{"compound": "Ca2NiRhSn2", "space_group": "Pmc21", "method": "DFT-r2SCAN", "E_hull [meV atom⁻¹]": 13, "crystal binding energy relative to isolated atoms [eV atom⁻¹]": 4.08, "DOS at the Fermi level [per eV per atom]": 0.49, "bare Sommerfeld coefficient [mJ/(mol K²)]": 6.84, "mass density [g/cm3]": 6.21, "DFT+SOC formation energy [eV atom⁻¹]": -0.612}
{"compound": "In-Ga-Bi compound InGaBi", "space_group": "P21/m", "method": "r²SCAN+rVV10", "E_hull [meV atom⁻¹]": 83, "crystal binding energy relative to isolated atoms [eV atom⁻¹]": 2.69, "DOS at the Fermi level [per eV per atom]": 0.42, "bare Sommerfeld coefficient [mJ/(mol K²)]": 2.94, "mass density [g/cm3]": 8.41, "DFT+SOC formation energy [eV atom⁻¹]": 0.066}
{"compound": "Sr2Ag4ZnAl3", "space_group": "P-4m2", "method": "DFT-r2SCAN", "E_hull [meV atom⁻¹]": 69, "crystal binding energy relative to isolated atoms [eV atom⁻¹]": 2.96, "DOS at the Fermi level [per eV per atom]": 0.50, "bare Sommerfeld coefficient [mJ/(mol K²)]": 11.8, "mass density [g/cm3]": 5.68}
{"compound": "Sr-Rh-Bi compound SrRhBi3", "space_group": "Pmn21", "method": "r²SCAN+rVV10", "E_hull [meV atom⁻¹]": 85, "crystal binding energy relative to isolated atoms [eV atom⁻¹]": 3.54, "DOS at the Fermi level [per eV per atom]": 0.54, "bare Sommerfeld coefficient [mJ/(mol K²)]": 6.35, "mass density [g/cm3]": 9.48, "DFT+SOC formation energy [eV atom⁻¹]": -0.434}
{"compound": "Sc-Ir-In compound Sc5Ir2In4", "space_group": "Pbam", "method": "DFT-r2SCAN", "E_hull [meV atom⁻¹]": 0.0, "crystal binding energy relative to isolated atoms [eV atom⁻¹]": 4.78, "DOS at the Fermi level [per eV per atom]": 0.44, "bare Sommerfeld coefficient [mJ/(mol K²)]": 11.4, "mass density [g/cm3]": 7.88, "DFT+SOC formation energy [eV atom⁻¹]": -0.776}
{"compound": "TlMnHfS3 (thallium manganese hafnium sulfide)", "space_group": "Cmcm", "method": "DFT-r2SCAN", "E_hull [meV atom⁻¹]": 70, "crystal binding energy relative to isolated atoms [eV atom⁻¹]": 4.63, "DOS at the Fermi level [per eV per atom]": 0.26, "bare Sommerfeld coefficient [mJ/(mol K²)]": 3.72, "mass density [g/cm3]": 6.71, "DFT+SOC formation energy [eV atom⁻¹]": -1.184}
{"compound": "Hf-Ti-Bi compound Hf3Ti2Bi4", "space_group": "C2/m", "method": "DFT-r2SCAN", "E_hull [meV atom⁻¹]": 86, "crystal binding energy relative to isolated atoms [eV atom⁻¹]": 4.34, "DOS at the Fermi level [per eV per atom]": 0.61, "bare Sommerfeld coefficient [mJ/(mol K²)]": 12.87, "mass density [g/cm3]": 11.65, "DFT+SOC formation energy [eV atom⁻¹]": -0.131}
{"compound": "B20 RhGe", "method": "DFT-r2SCAN", "E_hull [meV atom⁻¹]": 66, "crystal binding energy relative to isolated atoms [eV atom⁻¹]": 5.15, "DOS at the Fermi level [per eV per atom]": 0.15, "bare Sommerfeld coefficient [mJ/(mol K²)]": 0.72, "mass density [g/cm3]": 9.88, "experiment": "Sommerfeld coefficient 2.9 mJ/(mol K²) (from 4 to 7 K, from the heat capacity, on a polycrystal); RhGe (Pnma): density 9.8 g/cm³"}
{"compound": "Ba20Al5Ru7O44 (barium aluminum ruthenium oxide)", "space_group": "Pm", "method": "DFT-r2SCAN", "E_hull [meV atom⁻¹]": 0.0, "crystal binding energy relative to isolated atoms [eV atom⁻¹]": 5.60, "DOS at the Fermi level [per eV per atom]": 0.09, "bare Sommerfeld coefficient [mJ/(mol K²)]": 16.0, "mass density [g/cm3]": 5.94}
{"compound": "Hf-Ta-W compound HfTa5W6", "space_group": "Immm", "method": "DFT-r2SCAN", "E_hull [meV atom⁻¹]": 78, "crystal binding energy relative to isolated atoms [eV atom⁻¹]": 7.87, "DOS at the Fermi level [per eV per atom]": 0.86, "bare Sommerfeld coefficient [mJ/(mol K²)]": 24.2, "mass density [g/cm3]": 17.78, "DFT+SOC formation energy [eV atom⁻¹]": -0.031}
{"compound": "Ge2Te3", "space_group": "P-31m", "method": "r²SCAN+rVV10", "E_hull [meV atom⁻¹]": 19, "crystal binding energy relative to isolated atoms [eV atom⁻¹]": 3.16, "DOS at the Fermi level [per eV per atom]": 0.39, "bare Sommerfeld coefficient [mJ/(mol K²)]": 4.55, "mass density [g/cm3]": 5.95, "DFT+SOC formation energy [eV atom⁻¹]": -0.036}
{"compound": "Hf4InSnC2", "space_group": "P-6m2", "method": "DFT-r2SCAN", "E_hull [meV atom⁻¹]": 0.0, "crystal binding energy relative to isolated atoms [eV atom⁻¹]": 6.62, "DOS at the Fermi level [per eV per atom]": 0.31, "bare Sommerfeld coefficient [mJ/(mol K²)]": 5.84, "mass density [g/cm3]": 11.55, "DFT+SOC formation energy [eV atom⁻¹]": -0.832}
{"compound": "YZr4Co5", "space_group": "P4/mmm", "method": "DFT-r2SCAN", "E_hull [meV atom⁻¹]": 0.0, "crystal binding energy relative to isolated atoms [eV atom⁻¹]": 5.33, "DOS at the Fermi level [per eV per atom]": 0.45, "bare Sommerfeld coefficient [mJ/(mol K²)]": 10.6, "mass density [g/cm3]": 7.28}
{"compound": "ThCoC2 (thorium cobalt carbide)", "space_group": "Amm2", "method": "DFT-r2SCAN", "E_hull [meV atom⁻¹]": 0.0, "crystal binding energy relative to isolated atoms [eV atom⁻¹]": 6.80, "DOS at the Fermi level [per eV per atom]": 0.48, "bare Sommerfeld coefficient [mJ/(mol K²)]": 4.52, "mass density [g/cm3]": 9.96, "DFT+SOC formation energy [eV atom⁻¹]": -0.331, "experiment": "Sommerfeld coefficient 8.4 mJ/(mol K²) (from the heat capacity, on a polycrystal)"}
{"compound": "TiNbGe (titanium niobium germanide)", "space_group": "P4/nmm", "method": "DFT-r2SCAN", "E_hull [meV atom⁻¹]": 65, "crystal binding energy relative to isolated atoms [eV atom⁻¹]": 5.56, "DOS at the Fermi level [per eV per atom]": 0.48, "bare Sommerfeld coefficient [mJ/(mol K²)]": 3.42, "mass density [g/cm3]": 7.21}
{"compound": "CaMnZr2N4 (calcium manganese zirconium nitride)", "space_group": "Cmcm", "method": "DFT-r2SCAN", "E_hull [meV atom⁻¹]": 72, "crystal binding energy relative to isolated atoms [eV atom⁻¹]": 5.94, "DOS at the Fermi level [per eV per atom]": 0.12, "bare Sommerfeld coefficient [mJ/(mol K²)]": 2.32, "mass density [g/cm3]": 5.39}
{"compound": "Th2PtP2 (thorium platinum phosphide)", "space_group": "P63/mmc", "method": "DFT-r2SCAN", "E_hull [meV atom⁻¹]": 0.0, "crystal binding energy relative to isolated atoms [eV atom⁻¹]": 6.48, "DOS at the Fermi level [per eV per atom]": 0.21, "bare Sommerfeld coefficient [mJ/(mol K²)]": 2.50, "mass density [g/cm3]": 10.78, "DFT+SOC formation energy [eV atom⁻¹]": -1.614}
{"compound": "ordered Hg0.8Cd0.2Se", "space_group": "I-4m2", "method": "r²SCAN+rVV10", "E_hull [meV atom⁻¹]": 22, "crystal binding energy relative to isolated atoms [eV atom⁻¹]": 2.11, "DOS at the Fermi level [per eV per atom]": 0.004, "bare Sommerfeld coefficient [mJ/(mol K²)]": 0.02, "mass density [g/cm3]": 7.53, "DFT+SOC formation energy [eV atom⁻¹]": -0.337}
{"compound": "CaLaPt8B2 (calcium lanthanum platinum boride)", "space_group": "P6/mmm", "method": "DFT-r2SCAN", "E_hull [meV atom⁻¹]": 0.0, "crystal binding energy relative to isolated atoms [eV atom⁻¹]": 6.17, "DOS at the Fermi level [per eV per atom]": 0.30, "bare Sommerfeld coefficient [mJ/(mol K²)]": 8.4, "mass density [g/cm3]": 14.87, "DFT+SOC formation energy [eV atom⁻¹]": -0.818}
{"compound": "La-Sc-Fe compound LaSc3Fe", "space_group": "Pm-3m", "method": "DFT-r2SCAN", "E_hull [meV atom⁻¹]": 127, "crystal binding energy relative to isolated atoms [eV atom⁻¹]": 4.06, "DOS at the Fermi level [per eV per atom]": 0.97, "bare Sommerfeld coefficient [mJ/(mol K²)]": 11.40, "mass density [g/cm3]": 4.42}
{"compound": "Rb2LaPaSe4 (rubidium lanthanum protactinium selenide)", "space_group": "P2/m", "method": "r²SCAN+rVV10", "E_hull [meV atom⁻¹]": 29, "crystal binding energy relative to isolated atoms [eV atom⁻¹]": 4.74, "DOS at the Fermi level [per eV per atom]": 0.39, "bare Sommerfeld coefficient [mJ/(mol K²)]": 7.36, "mass density [g/cm3]": 5.49, "DFT+SOC formation energy [eV atom⁻¹]": -1.794}
{"compound": "Nb-Ag-Au compound NbAgAu4", "space_group": "P4/mmm", "method": "DFT-r2SCAN", "E_hull [meV atom⁻¹]": 11, "crystal binding energy relative to isolated atoms [eV atom⁻¹]": 3.94, "DOS at the Fermi level [per eV per atom]": 0.46, "bare Sommerfeld coefficient [mJ/(mol K²)]": 6.48, "mass density [g/cm3]": 15.67, "DFT+SOC formation energy [eV atom⁻¹]": -0.115}
{"compound": "Sc-Ir-Zn compound Sc3IrZn8", "space_group": "R3m", "method": "DFT-r2SCAN", "E_hull [meV atom⁻¹]": 52, "crystal binding energy relative to isolated atoms [eV atom⁻¹]": 2.99, "DOS at the Fermi level [per eV per atom]": 0.36, "bare Sommerfeld coefficient [mJ/(mol K²)]": 10.3, "mass density [g/cm3]": 7.62, "DFT+SOC formation energy [eV atom⁻¹]": -0.408}
{"compound": "Cr-Rh-Ir compound Cr2Rh3Ir3", "space_group": "Pmmm", "method": "DFT-r2SCAN", "E_hull [meV atom⁻¹]": 2, "crystal binding energy relative to isolated atoms [eV atom⁻¹]": 5.78, "DOS at the Fermi level [per eV per atom]": 0.86, "bare Sommerfeld coefficient [mJ/(mol K²)]": 16.24, "mass density [g/cm3]": 15.06, "DFT+SOC formation energy [eV atom⁻¹]": -0.205}